Computed values

1. trigonal Al$_{4}$Fe$_{3}$Mn$_{2}$ (No. 164): r2SCAN+DMFT at 600 K with a fixed double counting magnetic-ion character at the poorer band edge in DMFT, set to 0 if gapless or if a wide band determines the gap 0.00 %, electronic heat capacity coefficient by DMFT 132.48 mJ/(mol K²)
2. tetragonal MnCrTiC (No. 123), double counting: fixed, bands: r2scan, kelvin: 600: r2SCAN+DMFT at 600 K with a fixed double counting magnetic-ion character at the poorer band edge in DMFT, set to 0 if gapless or if a wide band determines the gap 0.00 %, electronic heat capacity coefficient by DMFT 11.6 mJ/(mol K²)
3. hexagonal V$_{2}$Ti$_{3}$Si$_{3}$ (No. 193): PBEsol+DMFT at 600 K with a fixed double counting magnetic-ion character at the poorer band edge in DMFT, set to 0 if gapless or if a wide band determines the gap 0.00 %, electronic heat capacity coefficient by DMFT 18.64 mJ/(mol K²)
4. hexagonal FeScSi (No. 189), double counting: fixed, bands: r2scan, kelvin: 600: r2SCAN+DMFT at 600 K with a fixed double counting magnetic-ion character at the poorer band edge in DMFT, set to 0 if gapless or if a wide band determines the gap 0.00 %, electronic heat capacity coefficient by DMFT 20.4 mJ/(mol K²)
5. orthorhombic CoVSi (No. 62): PBEsol+DMFT at 600 K with a fixed double counting magnetic-ion character at the poorer band edge in DMFT, set to 0 if gapless or if a wide band determines the gap 0.00 %, electronic heat capacity coefficient by DMFT 3.84 mJ/(mol K²)
6. tetragonal NiHf$_{2}$ (No. 140): r2SCAN+DMFT at 600 K with a fixed double counting magnetic-ion character at the poorer band edge in DMFT, set to 0 if gapless or if a wide band determines the gap 0.00 %, electronic heat capacity coefficient by DMFT 4.5 mJ/(mol K²)
7. cubic InVTi$_{2}$ (No. 225), double counting: fixed, bands: pbesol, kelvin: 600: PBEsol+DMFT at 600 K with a fixed double counting magnetic-ion character at the poorer band edge in DMFT, set to 0 if gapless or if a wide band determines the gap 0.00 %, electronic heat capacity coefficient by DMFT 33.68 mJ/(mol K²)
8. hexagonal Ti$_{2}$GeN (No. 194): r2SCAN+DMFT at 600 K with a fixed double counting magnetic-ion character at the poorer band edge in DMFT, set to 0 if gapless or if a wide band determines the gap 0.00 %, electronic heat capacity coefficient by DMFT 5.28 mJ/(mol K²)
9. orthorhombic CuTiSi (No. 62): PBEsol+DMFT at 600 K with a fixed double counting magnetic-ion character at the poorer band edge in DMFT, set to 0 if gapless or if a wide band determines the gap 0.00 %, electronic heat capacity coefficient by DMFT 5.13 mJ/(mol K²)
10. α-Ta5Si3 (I4/mcm): r2SCAN+DMFT at 600 K with a fixed double counting magnetic-ion character at the poorer band edge in DMFT, set to 0 if gapless or if a wide band determines the gap 0.00 %, electronic heat capacity coefficient by DMFT 6.08 mJ/(mol K²)
11. tetragonal Ni$_{4}$Cr$_{3}$V$_{9}$ (No. 123): PBEsol+DMFT at 600 K with a fixed double counting magnetic-ion character at the poorer band edge in DMFT, set to 0 if gapless or if a wide band determines the gap 0.00 %, electronic heat capacity coefficient by DMFT 110 mJ/(mol K²)
12. monoclinic Zn$_{22}$Ni$_{3}$ (No. 12): r2SCAN+DMFT at 600 K with a fixed double counting magnetic-ion character at the poorer band edge in DMFT, set to 0 if gapless or if a wide band determines the gap 0.00 %, electronic heat capacity coefficient by DMFT 12.07 mJ/(mol K²)
13. monoclinic W$_{2}$Tb$_{2}$C$_{3}$ (No. 12): PBEsol+DMFT at 600 K with a fixed double counting (remark: 4f levels left out) magnetic-ion character at the poorer band edge in DMFT, set to 0 if gapless or if a wide band determines the gap 0.00 %, electronic heat capacity coefficient by DMFT 4.2 mJ/(mol K²)
14. La12Co6Tl (Im-3): PBEsol+DMFT at 600 K with a fixed double counting magnetic-ion character at the poorer band edge in DMFT, set to 0 if gapless or if a wide band determines the gap 0.00 %, electronic heat capacity coefficient by DMFT 46.0 mJ/(mol K²)
15. Ni3Sn-type InTi$_{3}$: PBEsol+DMFT at 600 K with a fixed double counting magnetic-ion character at the poorer band edge in DMFT, set to 0 if gapless or if a wide band determines the gap 0.00 %, electronic heat capacity coefficient by DMFT 11.48 mJ/(mol K²)
16. monoclinic FeNiS$_{4}$ (No. 14): PBEsol+DMFT at 600 K with a fixed double counting magnetic-ion character at the poorer band edge in DMFT, set to 0 if gapless or if a wide band determines the gap 0.00 %, electronic heat capacity coefficient by DMFT 18.6 mJ/(mol K²)
17. trigonal NiFe$_{2}$Y$_{5}$ (No. 156), double counting: fixed, bands: pbesol, kelvin: 600: PBEsol+DMFT at 600 K with a fixed double counting magnetic-ion character at the poorer band edge in DMFT, set to 0 if gapless or if a wide band determines the gap 0.00 %, electronic heat capacity coefficient by DMFT 48 mJ/(mol K²)
18. orthorhombic CuNi$_{4}$SrSi$_{3}$ (No. 63), double counting: fixed, bands: pbesol, kelvin: 600: PBEsol+DMFT at 600 K with a fixed double counting magnetic-ion character at the poorer band edge in DMFT, set to 0 if gapless or if a wide band determines the gap 0.00 %, electronic heat capacity coefficient by DMFT 10.8 mJ/(mol K²)
19. orthorhombic CuFe$_{2}$Ge$_{2}$ (No. 51): r2SCAN+DMFT at 600 K with a fixed double counting magnetic-ion character at the poorer band edge in DMFT, set to 0 if gapless or if a wide band determines the gap 0.00 %, electronic heat capacity coefficient by DMFT 21.0 mJ/(mol K²) [observed: Sommerfeld coefficient 25.2 mJ/(mol K²) (at a low temperature, from the heat capacity, on a polycrystal)]
20. tetragonal SnV$_{2}$ (No. 139): PBEsol+DMFT at 600 K with a fixed double counting magnetic-ion character at the poorer band edge in DMFT, set to 0 if gapless or if a wide band determines the gap 0.00 %, electronic heat capacity coefficient by DMFT 6.9 mJ/(mol K²)
21. gamma-titanium aluminide (TiAl) (No. 123): r2SCAN+DMFT at 600 K with a fixed double counting magnetic-ion character at the poorer band edge in DMFT, set to 0 if gapless or if a wide band determines the gap 0.00 %, electronic heat capacity coefficient by DMFT 4.78 mJ/(mol K²)
22. cubic RhCa (No. 221), double counting: fixed, bands: pbesol, kelvin: 600: PBEsol+DMFT at 600 K with a fixed double counting magnetic-ion character at the poorer band edge in DMFT, set to 0 if gapless or if a wide band determines the gap 0.00 %, electronic heat capacity coefficient by DMFT 3.18 mJ/(mol K²)
23. orthorhombic yttrium nickelate (YNiO3) (No. 62): PBEsol+DMFT at 600 K magnetic-ion character at the poorer band edge in DMFT, set to 0 if gapless or if a wide band determines the gap 0.00 %, electronic heat capacity coefficient by DMFT 13.5 mJ/(mol K²)
24. hexagonal Mn$_{3}$CrTiZr (No. 186), double counting: fixed, bands: pbesol, kelvin: 600: PBEsol+DMFT at 600 K with a fixed double counting magnetic-ion character at the poorer band edge in DMFT, set to 0 if gapless or if a wide band determines the gap 0.00 %, electronic heat capacity coefficient by DMFT 52.2 mJ/(mol K²)
25. C54 TiGe2 (Fddd): r2SCAN+DMFT at 600 K with a fixed double counting magnetic-ion character at the poorer band edge in DMFT, set to 0 if gapless or if a wide band determines the gap 0.00 %, electronic heat capacity coefficient by DMFT 2.67 mJ/(mol K²)
26. tetragonal Fe$_{8}$Ge (No. 139): PBEsol+DMFT at 600 K with a fixed double counting magnetic-ion character at the poorer band edge in DMFT, set to 0 if gapless or if a wide band determines the gap 0.00 %, electronic heat capacity coefficient by DMFT 228.6 mJ/(mol K²)
27. Ni2Pt3 (Cmmm), double counting: fixed, bands: pbesol, kelvin: 600: PBEsol+DMFT at 600 K with a fixed double counting magnetic-ion character at the poorer band edge in DMFT, set to 0 if gapless or if a wide band determines the gap 0.00 %, electronic heat capacity coefficient by DMFT 34.0 mJ/(mol K²)
28. hexagonal GaCo$_{3}$Sc$_{3}$Ge$_{2}$ (No. 189), double counting: fixed, bands: pbesol, kelvin: 600: PBEsol+DMFT at 600 K with a fixed double counting magnetic-ion character at the poorer band edge in DMFT, set to 0 if gapless or if a wide band determines the gap 0.00 %, electronic heat capacity coefficient by DMFT 21.6 mJ/(mol K²)
29. orthorhombic Pd$_{2}$Ni (No. 71), double counting: fixed, bands: pbesol, kelvin: 600: PBEsol+DMFT at 600 K with a fixed double counting magnetic-ion character at the poorer band edge in DMFT, set to 0 if gapless or if a wide band determines the gap 0.00 %, electronic heat capacity coefficient by DMFT 33.9 mJ/(mol K²)
30. orthorhombic FeLuB$_{4}$ (No. 55): r2SCAN+DMFT at 600 K with a fixed double counting magnetic-ion character at the poorer band edge in DMFT, set to 0 if gapless or if a wide band determines the gap 0.00 %, electronic heat capacity coefficient by DMFT 4.08 mJ/(mol K²)
31. orthorhombic GaVTi$_{2}$ (No. 63), double counting: fixed, bands: pbesol, kelvin: 600: PBEsol+DMFT at 600 K with a fixed double counting magnetic-ion character at the poorer band edge in DMFT, set to 0 if gapless or if a wide band determines the gap 0.00 %, electronic heat capacity coefficient by DMFT 16.8 mJ/(mol K²)
32. cubic ZnCo$_{2}$Mg$_{3}$ (No. 227), double counting: fixed, bands: pbesol, kelvin: 600: PBEsol+DMFT at 600 K with a fixed double counting magnetic-ion character at the poorer band edge in DMFT, set to 0 if gapless or if a wide band determines the gap 0.00 %, electronic heat capacity coefficient by DMFT 18.6 mJ/(mol K²)